Calculated properties

crystal & symmetry & method & maximum aqueous decomposition free energy per manganese atom between 1.23 and 1.8 V at pH 0 [eV] \\
\hline
MnTa2O6 & P42/mnm & derived from a Pourbaix diagram (r2SCAN+U, with tabulated energies of ions and oxides) & 2.27 \\